DFT results

As3 Sb1 Se6 in P2₁/m by r²SCAN+rVV10 (remark: without LO-TO splitting) → top optical phonon 264 cm-1
As2 Sr1 in P2₁/m by DFT-PBEsol (remark: without LO-TO splitting) → top optical phonon 231 cm-1
Pb3Mn5V2O16 in P-3m1 by r²SCAN+U (remark: has imaginary modes; without LO-TO splitting) → top optical phonon 904 cm-1
K2 Mo1 O4 in C2/m by DFT-HSE06 (remark: without LO-TO splitting) → top optical phonon 937 cm-1
Cr1 O6 Se1 Sr1 in C2 by DFT-r2SCAN (remark: without LO-TO splitting) → top optical phonon 722 cm-1
Ca1 P2 Pd2 in I4/mmm by DFT-r2SCAN (remark: without LO-TO splitting) → top optical phonon 457 cm-1
Ag2 Co5 Cu1 in Cmmm by DFT-PBEsol (remark: without LO-TO splitting) → top optical phonon 278 cm-1
PbZn4S2Se3 in R3m by DFT-r2SCAN (remark: without LO-TO splitting) → top optical phonon 331 cm-1
SrO2 in Cmcm by DFT-r2SCAN (remark: without LO-TO splitting) → top optical phonon 888 cm-1; vs measured: SrO2 (I4/mmm): highest zone-centre phonon 865 cm⁻¹ (powder, Raman)
Sr2Ca2Mg2AsP3 in Cm by DFT-r2SCAN (remark: without LO-TO splitting) → top optical phonon 344 cm-1
Co2 Cu1 Ta2 V1 in C2/m by HSEsol (remark: without LO-TO splitting) → top optical phonon 364 cm-1
Mn1 Sb2 in Pa3̄ by DFT-r2SCAN (remark: without LO-TO splitting) → top optical phonon 214 cm-1
C₈H₁₈N₂Te₄ in C2/m, at 1 GPa by HSE06+D3(BJ) (remark: without LO-TO splitting) → top optical phonon 3158 cm-1
Cu2 Ni1 in P3̄m1 by vdW-DF2 (remark: doubtful: the result may have an error that comes from the set-up or the analysis; without LO-TO splitting) → top optical phonon 238 cm-1
Ag1 In1 Mo1 O5 in C2/c by DFT-r2SCAN (remark: has imaginary modes; without LO-TO splitting) → top optical phonon 914 cm-1
Ag1 In1 Mg1 S3 in Cm by PET-OMat-S (machine-learned potential) (remark: without LO-TO splitting) → top optical phonon 349 cm-1
B1 Nb2 in R3m by SevenNet-l3i5 (machine-learned potential) (remark: without LO-TO splitting) → top optical phonon 482 cm-1
Sb3Te2 in R-3m by PET-OMat-S (machine-learned potential) (remark: doubtful: it relaxed to a cell whose proportions differ from the given one's by over 8%; without LO-TO splitting) → top optical phonon 154 cm-1
Ba1 Mn1 O6 W1 in P312, +2% uniaxial strain along [11-20] by DFT-PBEsol (remark: without LO-TO splitting) → top optical phonon 778 cm-1
Al2 S3 in C2/m, -2% biaxial strain in the (001) plane by MACE-MPA-0+D3(BJ) (machine-learned potential) (remark: without LO-TO splitting) → top optical phonon 546 cm-1
Br2 I1 Pb1 Rb1 in Cmc2₁ by PET-OMat-S (machine-learned potential) (remark: without LO-TO splitting) → top optical phonon 132 cm-1
TlIn3F10 in Pmma by DFT-r2SCAN (remark: has imaginary modes; without LO-TO splitting) → top optical phonon 578 cm-1
solid hydrogen peroxide (HO) in P41212, at 2 GPa by HSE06+D3 (remark: without LO-TO splitting) → top optical phonon 3388 cm-1
Cd3 Hg1 S2 Se2 in Pmm2 by DFT-PBEsol (remark: without LO-TO splitting) → top optical phonon 269 cm-1
InAl4P4Sb in R3m by DFT-r2SCAN (remark: without LO-TO splitting) → top optical phonon 465 cm-1
H4 I1 K5 in Immm by PBEsol+D3 (remark: without LO-TO splitting) → top optical phonon 709 cm-1
Cd2 S2 Se3 Zn3 in Imm2, -2.25% uniaxial strain along [010], other dimensions held by DFT-PBEsol (remark: without LO-TO splitting) → top optical phonon 307 cm-1
YSc5AlN7 in R3m by DFT-r2SCAN (remark: without LO-TO splitting) → top optical phonon 690 cm-1
ZnCd4S2Te3 in R3m by MACE-MPA-0 (machine-learned potential) (remark: without LO-TO splitting) → top optical phonon 258 cm-1
Ge1 Pb2 Sn1 in Pmm2, at 3 GPa by DFT-PBEsol (remark: without LO-TO splitting) → top optical phonon 214 cm-1
In5NP3As in R3m by DFT-r2SCAN (remark: without LO-TO splitting) → top optical phonon 507 cm-1
Eu1 Hf1 S3 in Pnma by DFT-r2SCAN (remark: without LO-TO splitting) → top optical phonon 411 cm-1